Calculations on Si<sub>7</sub>B<sub>5</sub>C<sub>7</sub> (space group Cm, no. 8) with DFT-HSE06 yield a calculated direct band gap of 3.18 eV.

With DFT-r2SCAN, we obtain for SrYScTe<sub>4</sub> (space group Pnma, no. 62) a calculated direct band gap of 0.94 eV.

Calculations on Cs2SbF8 (space group C2/m) with DFT-HSE06 yield a calculated direct band gap of 4.38 eV and a calculated electronic band gap E<sub>g</sub> with SOC included of 4.38 eV.

Calculations on Ba<sub>3</sub>MnTa<sub>2</sub>O<sub>9</sub> (space group P-3m1, no. 164) with DFT-HSE06 yield a calculated direct band gap of 3.64 eV and a calculated electronic band gap E<sub>g</sub> with SOC included of 3.46 eV.

With DFT-HSE06, we obtain for CsErCdTe<sub>3</sub> (space group Cmcm, no. 63) (remark: 4f levels left out) a calculated direct band gap of 2.26 eV, a calculated electronic band gap E<sub>g</sub> with SOC included of 1.95 eV and a calculated direct gap E<sub>g</sub>,dir with spin-orbit coupling included of 2.01 eV.

Calculations on Ni<sub>3</sub>Sn<sub>2</sub>V(PO<sub>4</sub>)<sub>6</sub> (space group R3, no. 146) with DFT-HSE06 yield a calculated direct band gap of 2.69 eV and a calculated electronic band gap E<sub>g</sub> with SOC included of 2.56 eV.

With DFT-HSE06, we obtain for Eu<sub>3</sub>OsO<sub>7</sub> (space group Cmcm, no. 63) a calculated direct band gap of 1.65 eV.

With DFT-r2SCAN, we obtain for CsGdW<sub>2</sub>O<sub>8</sub> (space group P-3m1, no. 164) a calculated direct band gap of 5.11 eV and a calculated electronic band gap E<sub>g</sub> with SOC included of 4.95 eV.

Calculations on BaFeMo<sub>2</sub>O<sub>8</sub> (space group C2/m, no. 12) with r2SCAN+U yield a calculated direct band gap of 1.97 eV.

Calculations on CsBaCr<sub>3</sub>F<sub>12</sub> (space group C2/c, no. 15) with DFT-HSE06 yield a calculated direct band gap of 5.05 eV.

Calculations on Zn<sub>2</sub>As<sub>2</sub>O<sub>7</sub> (space group C2/c, no. 15) with DFT-HSE06 yield a calculated direct band gap of 4.36 eV, a calculated density of 4.77 g/cm^3 and a ΔE vs. competing phases of 6 meV/atom.

Calculations on C6H4CdN2O4S3 (space group P212121) with DFT-HSE06 yield a calculated direct band gap of 4.11 eV and a calculated electronic band gap E<sub>g</sub> with SOC included of 3.95 eV.

Calculations on Na3CrN3 (space group Cmc21) with DFT-HSE06 yield a calculated direct band gap of 1.57 eV and a calculated electronic band gap E<sub>g</sub> with SOC included of 1.37 eV.

With DFT-HSE06, we obtain for CuHfF6 (space group Fm-3m) a calculated direct band gap of 4.48 eV and a calculated electronic band gap E<sub>g</sub> with SOC included of 4.30 eV.

With HSEsol, we obtain for Li<sub>2</sub>CdTiO<sub>4</sub> (space group P2/c, no. 13) a calculated direct band gap of 4.76 eV, a calculated electronic band gap E<sub>g</sub> with SOC included of 4.54 eV, a calculated density of 5.08 g/cm^3 and a ΔE vs. competing phases of 61 meV/atom.

Calculations on wurtzite BeO (space group P6<sub>3</sub>mc, no. 186) (on the r2SCAN structure) with DD-RSH-CAM yield a calculated direct band gap of 11.71 eV. In the lab, it shows a band gap of 10.6 eV (wurtzite).